HSE06 gives Sc3VO6 in R-3 a computed energy gap of 2.94 eV.

r2SCAN predicts that the (100) surface of Tb2Cu2In in P4/mbm (ending in Tb over Cu) has a work function of 3.11 eV.

r2SCAN predicts that monoclinic MgN₄ReSr₂ in P2₁/m has a Fermi-level DOS projected onto Sr 4d orbitals (per eV per Sr atom) of 0.081, a Fermi-level DOS projected onto Re 5d orbitals (per eV per Re atom) of 0.48 and a Fermi-level DOS projected onto N 2p orbitals (per eV per N atom) of 0.090.

LDA+U gives In substituting for V in UV2O6 in P-31m (1 in 6) a net spin magnetisation per cell of 10 μ_B and a maximum local spin moment of 1.018 μ_B.

r2SCAN+U gives orthorhombic CrMoO₄ in Cmmm a m*_DOS (electrons) of 1.2 m₀, a conduction band effective density of states N_c at room temperature of 3.3e+19 cm^-3, an energy separation to the next conduction band of the same spin of 1.92 eV, an absolute energy difference between the majority- and minority-spin conduction band edges of 1.23 eV, a hole effective mass m_p* of 2.0 m₀ and a hole density-of-states effective mass of 1.3 m₀.

r2SCAN gives orthorhombic GaMg₅Rh₆ in Immm a plasma energy ħω_p of 5.89 eV, an rms electron group velocity at E_F of 6.78 ×10⁵ m/s, a λ × ρ_0 of 9.94 ×10⁻¹⁶ Ω m², a minimum plasma frequency of 5.69 eV, a largest principal value of ω_p of 6.00 eV and a product of bulk resistivity and mean free path (ρ_0λ) along the optimal axis of 9.61 ×10⁻¹⁶ Ω m².

SevenNet-0 (machine-learned potential) predicts that CsBrF6 in R-3m has a V/N of 21.6 Å3/atom. In experiments on CsBrF6 (R-3), the volume is 17.48 Å³/atom (diffraction).

r2SCAN+rVV10 predicts that monoclinic C₁₂H₁₂Cu₂O₄S₄ in P2₁/c has a net magnetization of 0.00 μB per atom.

G0W0 with the Wannier-Mott model (from r2SCAN) predicts that Hg2CdZnS4 in I-42m (remark: with the binding by the Wannier-Mott model) has a computed G0W0+BSE optical gap of 1.44 eV and a lowest G₀W₀-BSE excitation energy at Q = 0 of 1.44 eV.

HSE06 predicts that tetragonal CdIn₂LaZn in I4mm has a ΔH_f of -0.45 eV/atom.

r2SCAN+rVV10 gives tetragonal BeCl₅Tl₃ in I4/mcm a splitting of the top two valence bands of 0.00 eV.

r2SCAN shifted to the HSE06 gap with spin–orbit coupling predicts that monoclinic Cl₅Pb₂Tl in P2₁/c has a long-wavelength refractive index of 2.22, a high-frequency dielectric constant ε_∞ of 4.91, a refractive index at 589 nm of 2.32, a long-wavelength birefringence of 0.035, a birefringence at 589 nm of 0.041 and a ν_d of 15.

r2SCAN gives ZrB in Pnma a minimum B–B interatomic distance of 1.89 Å and a Zr–B nearest-neighbor distance of 2.53 Å.

r2SCAN with HSE06 band edges gives a substitutional N impurity at the S site (N_{S}) in tetragonal PtS in P4₂/mmc (optimal growth conditions for forming the defect) a defect formation energy E^f for a mid-gap Fermi level of 3.18 eV.

PBE0 gives a Hf–Nb defect pair (Hf_{Zr}–Nb_{Zr}) in monoclinic O₂Zr in P2₁/c a binding energy of the complex (Hf_{Zr}[0] + Nb_{Zr}[+1] -> (Hf_{Zr}-Nb_{Zr})[+1], positive if bound) of 0.01 eV, a binding energy of the complex (Hf_{Zr}[0] + Nb_{Zr}[0] -> (Hf_{Zr}-Nb_{Zr})[0], positive if bound) of 0.00 eV and a binding energy of the complex (Hf_{Zr}[0] + Nb_{Zr}[-1] -> (Hf_{Zr}-Nb_{Zr})[-1], positive if bound) of 0.01 eV.

r2SCAN+U predicts that monoclinic AlF₆FeIn in C2 has a net magnetization of 0.44 μB per atom.